Measured properties

formula, source, volume of the conventional unit cell
"SrBr2(H2O)6 (J1_3 type, P321, 21 atoms per cell)", measured, "244 Å³, or 11.62 Å³ per atom"
"C5H4ON4 (P21/c, Z = 4, 123 K, diffraction)", measured, "552.5 Å³, or 9.87 Å³ per atom"
"NpB2C (ThB2C-type rhombohedral, R-3m, hexagonal axes, 36 atoms per cell, single crystal, 295 K, hexagonal setting, single-crystal X-ray diffraction)", measured, "397.9 Å³, or 11.05 Å³ per atom"
"NaMnCrF6 (P321, Z = 3, single crystal, X-ray diffraction)", measured, "350.4 Å³, or 12.98 Å³ per atom"
"Nb5Si3 (β, tetragonal, I4/mcm, 32 atoms per cell)", measured, "508 Å³, or 15.88 Å³ per atom"
"YAl2Pt5 (I4/mmm, 16 atoms per cell, polycrystal, Guinier powder X-ray diffraction)", measured, "248.2 Å³, or 15.51 Å³ per atom"
"La2GeI2 (R-3m, hexagonal axes, Z = 3, diffraction)", measured, "562.7 Å³, or 37.51 Å³ per atom"
"Cu2Sb (C38 (Cu2Sb type), P4/nmm, 6 atoms per cell)", measured, "97.74 Å³, or 16.29 Å³ per atom"
"K3Bi (LT, Na3As type, P63/mmc, Z = 2)", measured, "363.6 Å³, or 45.45 Å³ per atom"
"C10H5ClNO (P-1, 36 atoms per cell, 93 K, diffraction)", measured, "366.6 Å³, or 10.18 Å³ per atom"
"Ca4IrO6 (K4CdCl6 type, R-3c, hexagonal axes, 66 atoms per cell)", measured, "830.9 Å³, or 12.59 Å³ per atom"
"VIn2O5 (Pnma, 32 atoms per cell, diffraction)", measured, "371.7 Å³, or 11.62 Å³ per atom"
"Tl2S (distorted anti-CdI2 type, R3, hexagonal axes, 81 atoms per cell)", measured, "2342 Å³, or 28.91 Å³ per atom"
"CaSi (Cmcm, Z = 4, diffraction)", measured, "193.7 Å³, or 24.22 Å³ per atom"
"Ag10Te4Br3 (Cmcm, 136 atoms per cell, 293 K, diffraction)", measured, "3326 Å³, or 24.45 Å³ per atom"
"CeP (NaCl type, Fm-3m, 8 atoms per cell)", measured, "206.3 Å³, or 25.79 Å³ per atom"
"LiThF5 (tetragonal, I41/a, Z = 16)", measured, "1525 Å³, or 13.61 Å³ per atom"
"SiAg8S6 (Pna21, Z = 4, diffraction)", measured, "1175 Å³, or 19.59 Å³ per atom"
"C6H7O2N2Cl (P-1, Z = 4, 293 K, diffraction)", measured, "765.8 Å³, or 10.64 Å³ per atom"
"Sc2VRh5B2 (P4/mbm, 20 atoms per cell, 298 K)", measured, "266.4 Å³, or 13.32 Å³ per atom"
"CaCO3 (R-3c, hexagonal axes, Z = 6, diffraction)", measured, "364.3 Å³, or 12.14 Å³ per atom"
"SrCu3Mn4O12 (CaCu3Mn4O12 type, Im-3, 40 atoms per cell)", measured, "394.8 Å³, or 9.87 Å³ per atom"
"Cu (Fm-3m, 4 atoms per cell, diffraction)", measured, "46.4 Å³, or 11.60 Å³ per atom"
"CeGe2Ir2 (P4/nmm, Z = 2, diffraction)", measured, "181.4 Å³, or 18.14 Å³ per atom"